Formula; Space group; Case; Method; Result; experiment
Fe4Pt5Ag; P4/mmm; -; r2SCAN; "Fermi-level DOS projected onto Fe 3d orbitals (per eV per Fe atom) 0.89; Fermi-level DOS projected onto Pt 5d orbitals (per eV per Pt atom) 0.27; Fermi-level DOS projected onto Ag 4d orbitals (per eV per Ag atom) 0.087"; -
chalcostibite CuSbS2; No. 62; r2SCAN+rVV10 optimized structure; CAM-B3LYP; calculated minimum vertical gap between the valence and conduction bands 4.23 eV; smallest direct gap = 1.6 eV (300 K, optical absorption)
Ti2NiIrCu2Ga2; No. 115; -; r2SCAN; "bare conduction-electron plasma energy E_p 3.22 eV; lowest unscreened intraband plasma energy over electric-field directions 3.10 eV; lowest bulk plasmon energy 15.75 eV; solar absorptance of an opaque sample 49 %; daylight transmission at 10 nm thickness 23 %; spectral width of the hyperbolic regime 0.00 eV"; -
LiCoPO4; No. 9; -; r²SCAN+U; calculated band gap E_g 4.15 eV; LiCoPO4 (Pnma): optical gap = 4.6 eV (powder, main absorption edge in diffuse reflectance)
Ru5Al4Si; No. 123; -; r2SCAN; "bare conduction-electron plasma energy E_p 7.09 eV; lowest unscreened intraband plasma energy over electric-field directions 6.26 eV; lowest bulk plasmon energy 23.41 eV; Q_LSP (−ε′/ε″) at 633 nm 0.30; solar absorptance of an opaque sample 35 %; daylight transmission at 10 nm thickness 60 %"; -
BaCa2Sn4; No. 71; -; r2SCAN; "electronic DOS in a window of about ±0.2 eV centered on the Fermi energy 0.405 states/eV per atom; G_H 20.10 GPa; isotropic Young's modulus in the Voigt–Reuss–Hill (VRH) scheme 51.06 GPa; Poisson's ratio from the Hill-averaged bulk and shear moduli 0.270; v_L (polycrystal) 3.572 km s⁻¹; polycrystalline shear wave velocity 2.005 km s⁻¹"; -
GaCrS3; No. 15; -; r2SCAN; "phonon free energy F_ph(50 K) 45 meV atom⁻¹; phonon free energy F_ph(100 K) 43 meV atom⁻¹; phonon free energy F_ph(200 K) 30 meV atom⁻¹; phonon free energy F_ph(298 K) 8 meV atom⁻¹; phonon free energy F_ph(600 K) -100 meV atom⁻¹; phonon free energy F_ph(1000 K) -301 meV atom⁻¹"; -
Na2Fe2OSe2; No. 139; -; PBEsol; "lattice parameter a 4.004 Å; unit-cell edge length c 14.69 Å"; a = 4.107, c = 14.641 Å (300 K, powder X-ray diffraction)
RbMn(O2)Cl3; No. 54; -; r²SCAN+U+rVV10; ρ_calc 2.86 g/cm³; -
Ti2MnRh; Fm-3m; -; r2SCAN; "lightness (L*) 83; CIE a* -2; CIE b* -2; C*_ab 3"; -
CaMgBr4; C2/m; -; r²SCAN+rVV10; "minimum magnesium–bromine bond distance d_min 2.67 Å; minimum calcium–bromine bond distance d_min 2.86 Å"; -
Cd(NH2)I; No. 51; -; r²SCAN+rVV10 shifted to the HSE06 gap; "RI (long-wavelength limit) 1.99; ε_inf 3.96; refractive index n (λ = 589 nm) 2.05; long-wavelength birefringence 0.086; birefringence Δn at 589 nm 0.104; V_d 23"; -